When stannous selenide (Pnma) is calculated with HSE06+D3, the calculated smallest direct gap is 0.91 eV, the calculated band gap with SOC is 0.79 eV, the ρ_calc is 6.51 g/cm3 and the energy above the lowest-energy combination of other phases is -120 meV/atom. In the lab, it shows a smallest direct gap of 1.07 eV (orthorhombic (GeS-type, Pnma), single crystal, 20 K, photoreflectance), a band gap of 0.8 eV (orthorhombic layered (GeS type), single crystal, 300 K, optical reflectance) and a density of 6.18 g/cm³ (theoretical (fully dense) density).

We ran r2SCAN on Co2RhS4 (Imma) and found that its calculated smallest direct gap is 0.52 eV.

When NiO3Ra (Cmc21) is calculated with r2SCAN+U, the calculated smallest direct gap is 1.89 eV.

We ran HSE06 on PbRb2Sb2Sn (P3m1) and found that its calculated smallest direct gap is 0.67 eV, its calculated band gap with SOC is 0.31 eV and its calculated lowest direct energy gap with spin–orbit effects is 0.35 eV.

We ran r2SCAN on ClLaNb2O6 (Pnma) and found that its calculated smallest direct gap is 3.23 eV.

When NaMgBr3 (P-6c2) is calculated with r2SCAN+rVV10, the calculated smallest direct gap is 4.95 eV.

When SiI4 (Pa-3) is calculated with HSE06+D3, the calculated smallest direct gap is 3.68 eV.

When Li11ZrSb5 (Cm) is calculated with HSE06, the calculated smallest direct gap is 1.00 eV and the calculated band gap with SOC is 0.73 eV.

We ran HSE06 on IrB (F-43m) and found that its calculated smallest direct gap is 0.42 eV.

When BiRbS3Zn (P21/m) is calculated with r2SCAN+rVV10, the calculated smallest direct gap is 2.56 eV and the calculated band gap with SOC is 1.67 eV.

When Cd2MgO8P2 (P-1) is calculated with r2SCAN, the calculated smallest direct gap is 3.83 eV.

We ran HSE06 on magnesium orthovanadate (R-3m) and found that its calculated smallest direct gap is 5.00 eV and its calculated band gap with SOC is 4.98 eV. Experimentally, Mg3V2O8 (Cmce) has an optical gap of 3.85 eV (fundamental absorption boundary, optical absorption).